orthorhombic NaTaO3 (Pnma): calculated and measured properties

Density. Calculations give 7.12 g/cm³ with HSE06, 7.15 g/cm³ with r²SCAN, 6.897 g/cm³ with PBE, 7.1 g/cm³ with PBEsol and 7.12 g/cm³ with PBE0. Measurements give 7.127 g/cm³ (single crystal) and 7.119 g/cm³ (perovskite type, X-ray cell volume).

Band gap. Calculations give 3.23 eV with r²SCAN, 2.64 eV with PBEsol, 4.51 eV with G0W0 with spin-orbit coupling, 4.51 eV with HSE06@PBE, 2.62 eV with PBE, 4.21 eV with HSE06, 2.64 eV with LDA, 2.69 eV with WC, 4.95 eV with GLLB-SC, 4.93 eV with PBE0, 4.85 eV with DD-r2SCANH with spin-orbit coupling and 5.24 eV with DD-RSH-CAM with spin-orbit coupling. Experiment gives 4.0 eV (perovskite, powder, diffuse reflectance) and 3.91 eV.

Formation energy. Calculations give -2.898 eV/atom with r²SCAN, -2.865 eV/atom with MACE-MPA-0+D3(BJ) (machine-learned potential), -2.728 eV/atom with PBEsol, -2.736 eV/atom with HSE06, -2.666 eV/atom with PBE, -2.687 eV/atom with SevenNet-0 (machine-learned potential), -2.756 eV/atom with PBE0 and -2.814 eV/atom with MACE-MPA-0 (machine-learned potential). In the lab it is -1378 kJ/mol, or -2.856 eV/atom (formation enthalpy, orthorhombic perovskite, powder, 298 K, oxide melt solution calorimetry with thermochemical cycle).

Volume. Calculations give 11.79 Å³/atom with PET-OMAD-S (machine-learned potential), 11.33 Å³/atom with LDA, 11.86 Å³/atom with MACE-MPA-0+D3(BJ) (machine-learned potential), 12.15 Å³/atom with MACE-MPA-0 (machine-learned potential), 11.7 Å³/atom with r²SCAN, 11.75 Å³/atom with PBE0, 11.7 Å³/atom with PET-MAD-S 1.6 (machine-learned potential), 11.51 Å³/atom with PET-OMAD-S+D3(BJ) (machine-learned potential), 11.78 Å³/atom with PBEsol, 12.15 Å³/atom with SevenNet-0 (machine-learned potential), 12.13 Å³/atom with PET-OMat-S (machine-learned potential), 11.75 Å³/atom with HSE06 and 12.13 Å³/atom with PBE. Experiment gives 12.54 Å³/atom (diffraction) and 11.74 Å³/atom (diffraction).